We ran DFT (PBE) on EuRh5InAs2 in No. 123 and found that its density is 10.01 g/cm³, its cohesive energy is 4.89 eV/atom and its states at Fermi level is 0.94 per eV per atom.

When CsCuCd2Te3 in No. 40 (compare: mixture) is calculated with DFT (LDA), the volume in LDA is 32.26 Å³ per atom and the formation energy in LDA is -0.440 eV per atom.

When AlGaB2N2As2 in No. 25 is calculated with PBE+D3(BJ), the density is 4.006 g/cm³, the mean distance to the nearest neighbour is 1.882 Å, the mean distance from Al to its 3 nearest neighbours is 1.864 Å and the mean distance from Ga to its 3 nearest neighbours is 1.916 Å.

When Ni3Tl in I4/mmm is calculated with r2SCAN+rVV10 (remark: the magnetic order is undecided), the largest atomic moment is 0.79 μB, the magnetisation is 0.00 T, the size of the spin polarisation at Fermi level is 0.0 % and the lead of parallel spins over the best other order is -3 meV per magnetic atom.

When K2Cd2SnSb in No. 187 is calculated with DFT (r2SCAN), the energy of formation is -0.33 eV per atom.

We ran DFT (r2SCAN) on KPd2InTe4 in No. 121 and found that its net moment is 0.00 μB per atom.

When cubic boron phosphide (uniaxial [001] strain of +2.4%) is calculated with PBE+D3(BJ), the hole mass (harmonic mean over directions) is 0.279 m_e, the energy relative to the unstrained cell is 6.602 meV/atom and the uniaxial stress, positive in tension is 7.803 GPa.

We ran AM05 on La2YAl3O9 in No. 164 (under uniaxial strain of +1.6% in the [11-20] direction, other dimensions fixed) and found that its mean electron mass is 0.52 electron masses.

When ZnO in F-43m (at 3 GPa) is calculated with rigid-ion Morse (force field), the volume is 11.4 Å³ per atom. Measurements on ZnO (P63mc) at ambient pressure find a volume of 11.80 Å³/atom (diffraction).

When dimanganese nitride in No. 123 is calculated with DFT (r2SCAN), the net moment is 0.00 μB per atom.

We ran DFT (PBEsol) on sodium hexafluorophosphate in No. 225 (under biaxial strain of +3% in the (001) plane) (remark: without LO-TO splitting) and found that its top optical phonon is 808 cm⁻¹.

We ran a fit to the RPA's screening (on r2SCAN's bands) on rubidium tin bromide in No. 62 and found that its inverse range of the screening is 1.09 Å⁻¹.

We ran PET-OMAD-S (machine-learned potential) on Al3PN2 in No. 119 and found that its volume is 13.2 Å³ per atom.

When NaNiSn in Pnma is calculated with DFT (r2SCAN), the density is 5.75 g/cm³, the cohesive energy is 3.13 eV/atom and the states at Fermi level is 0.389 per eV per atom.

When ordered Sc0.8In0.2N in No. 166 is calculated with DFT (LDA), the lattice constant a is 3.173 Å and the lattice constant c is 38.51 Å.

When Li3In3W2O12 in No. 146 is calculated with DFT (r2SCAN), the density is 6.88 g/cm³, the energy above competing phases is 57 meV/atom and the cohesive energy is 5.24 eV/atom.

When potassium aluminate in No. 122 is calculated with hybrid DFT (HSE06), the theoretical band gap is 5.81 eV.

When NbCo7 in No. 225 (double counting: fixed, kelvin: 600) is calculated with PBEsol+DMFT at 600 K with a fixed double counting, paramagnetic, the paramagnet's gap by DMFT is 0.0 eV, the mass enhancement by DMFT is 1.9, the electronic heat capacity coefficient γ by DMFT, per formula unit is 66.2 mJ/(mol K²), the paramagnet's largest lasting local moment along one axis by DMFT is 0.7 μB and the largest instantaneous local moment along one axis by DMFT is 1.73 μB.

When TiSiC2 in No. 160 is calculated with DFT (LDA) (remark: doubtful: it includes the strain energy of another functional's geometry), the energy of formation is -0.09 eV per atom.

We ran an optimally tuned hybrid (PBE-based) on KSi2N3 in No. 36 and found that its theoretical excess of the least direct gap over the band gap, by the optimally tuned hybrid is 0.43 eV, its tuned share of exact exchange at short range is 27.5 % and its spread of the Wannier function that it's tuned on is 1.51 Å².

We ran DFT (r2SCAN) on TlAcThN2 in No. 107 and found that its largest atomic moment is 0.23 μB, its magnetisation is 0.00 T, its size of the spin polarisation at Fermi level is 0.0 % and its lead of parallel spins over the best other order is -14 meV per magnetic atom.

When TiMoN in No. 156 is calculated with DFT (r2SCAN), the elastic Debye temperature is 615.3 K.

We ran DFT (LDA) on rhombohedral cesium germanium tribromide and found that its theoretical smallest direct gap is 0.298 eV.

We ran DFT (r2SCAN) on tantalum diantimonide in No. 140 and found that its resistivity at 300 K is 40.4 μΩ cm.